{"formula": "B1 NaCl", "xc": "SevenNet-0 (machine-learned potential)", "average volume per atom [Å³ per atom]": 23.0, "experiment": "volume 22.19 Å³/atom (diffraction)"}